Within r2SCAN+U, Ba$_2$Cs$_2$NpO$_6$ [C2/m, #12] is found to have a sizes of spin moments (with spin-orbit coupling, Np) of 0.99 μB and a net spin moment (with spin-orbit coupling) of 0.95 μB per formula unit.

Within DFT-HSE06, GeIn$_2$N$_4$Zn [I$\bar{4}$2m, #121] is found to have a calculated least direct gap of 1.54 eV.

Within r2SCAN with spin–orbit coupling, AsBiIr [P2$_1$/c, #14] (remark: The undoped crystal's own electrons and holes change the coefficient by 10 μV/K or more up to 10¹⁸ per cm³ at 300 K, up to 10²⁰ at 600 K and up to 10²⁰ at 900 K, and the second set's often at heavier doping and lower temperature too. Those values hang on the gap, and on giving electrons and holes the same relaxation time. r2SCAN usually makes a gap too narrow. HSE06 gives these bands a gap of 0.35 eV) is found to have a undoped Seebeck coefficient (third, 300 K) of 0 μV/K, a undoped Seebeck coefficient (third, 600 K) of 56 μV/K and a undoped Seebeck coefficient (third, 900 K) of 53 μV/K.

Within r2SCAN+rVV10, Ba$_2$LaS$_4$Y [P2/m, #10] is found to have a field gradient Vzz (La) of 4.41 ×10²¹ V/m², a field gradient's asymmetry (La) of 0.44, a quadrupole coupling size (La) of 22.0 MHz, a highest NQR line (La) of 4.61 MHz, a field gradient Vzz (Y) of 1.40 ×10²¹ V/m² and a field gradient's asymmetry (Y) of 0.30.

B$_2$CoLaNi [I$\bar{4}$m2, #119] was studied in DFT-HSE06, where its lowest optical phonon at the zone centre (negative if imaginary) equals 120.0 cm⁻¹.

Within DFT-r2SCAN, Sc2Tc3Rh [P63/mmc] is found to have a net magnetic moment of 0.0 μB per atom.

PtSSi [Pca2$_1$, #29] (at 5 GPa) was studied in DFT-PBEsol, where its volume equals 16 Å³ per atom.

Within an optimally tuned hybrid (PBE-based, with a spin-orbit correction), SeTeZn$_2$ [P$\bar{4}$m2, #115] is found to have a calculated excess of the least direct gap over the band gap, by the optimally tuned hybrid of 0.00 eV.

Within r2SCAN+rVV10, Bi$_2$Fr$_2$InK [Ibam, #72] is found to have a field gradient Vzz (Fr) of -15.0 ×10²¹ V/m², a field gradient's asymmetry (Fr) of 0.27, a field gradient Vzz (K) of 2.02 ×10²¹ V/m², a field gradient's asymmetry (K) of 0.69, a quadrupole coupling size (K) of 2.95 MHz and a highest NQR line (K) of 1.59 MHz.

a Cd$_2$Se$_3$Zn(33$\bar{1}$) slab [Cc, #9] was studied in r2SCAN+rVV10, where its surface energy equals 0.5 J/m².

Within DFT-r2SCAN, CaIrSi [Pnma, #62] is found to have a formation energy of -0.8 eV per atom.

Within r2SCAN with spin–orbit coupling, AlMnRhRu [F$\bar{4}$3m, #216] is found to have a magnetic anisotropy constant of 1.73 MJ/m³ and a magnetic anisotropy energy of 0.58 meV per magnetic atom.

C$_2$CuN$_2$Se$_2$ [C2/m, #12] (at 1 GPa) was studied in r2SCAN+D3(BJ), where its longest distance from N to its first shell of neighbours equals 1.161 Å and its change in volume equals -4.183 %.

Au$_2$GaY [P6$_3$/mmc, #194] was studied in DFT-r2SCAN, where its reflectance (450 nm) equals 43 %, its reflectance (550 nm) equals 43 %, its reflectance (633 nm) equals 48 % and its reflectance (650 nm) equals 50 %.

Within PET-MAD-S 1.6 (machine-learned potential), Pd$_2$Ta$_3$ [I4/mmm, #139] is found to have a volume of 17 Å³ per atom.

Within DFT-r2SCAN, PdPt$_2$Sn$_3$Y$_3$ [P$\bar{6}$2m, #189] is found to have a mean Bader basin volume (Y) of 15.2 Å³, a mean Bader basin volume (Pd) of 21.4 Å³, a mean Bader basin volume (Pt) of 28.5 Å³ and a mean Bader basin volume (Sn) of 23.6 Å³.

Within DFT-r2SCAN, YCuAgAl [F-43m] is found to have a colour CIELAB (L*) of 78, a colour CIELAB (a*) of -8, a colour CIELAB (b*) of 7 and a colour CIELAB (C*) of 11.

AuLaMgTe$_3$ [P2$_1$/m, #11] was studied in r2SCAN+rVV10, where its energy above hull equals 67 meV/atom, its cohesive energy equals 3.99 eV/atom, its density equals 7.21 g/cm³ and its formation energy with spin-orbit coupling equals -1.090 eV/atom.

an AlO$_3$V(100) slab [P2$_1$/m, #11] (19.6 Å film) was studied in DFT-HSE06 (remark: not the ground state), where its net magnetic moment equals 0.4 μB per atom.

Within DFT-r2SCAN, YMg2Ga2 [I4/mmm] is found to have a unscreened plasma energy of free electrons of 4.40 eV, a least unscreened plasma energy over polarisations of 4.10 eV, a lowest plasmon of 13.15 eV, a plasmonic quality −ε1/ε2 at 633 nm of 0.49, a sunlight absorbed by an opaque piece of 38 % and a daylight through a 10 nm film of 29 %.

Within DFT-r2SCAN, KNaP$_2$Pt [Cmcm, #63] is found to have a distance to the next valence band of 0.98 eV.

Within HSE06+D3(BJ), Re$_3$S$_3$Se$_2$Te [Cm, #8] is found to have a calculated band gap of 0.0 eV.

Ge$_3$O$_9$Y$_2$ [P6$_3$/mcm, #193] was studied in DFT-HSE06, where its net magnetic moment equals 0.0 μB per atom.

As measured, MgGeN2 (Pna21) has a band gap of 4.28 eV (film, optical transmittance). Within DFT-HSE06, MgGeN2 [R-3m] (+3% biaxial strain in the (10-10) plane) is found to have a calculated smallest direct gap of 3.882 eV.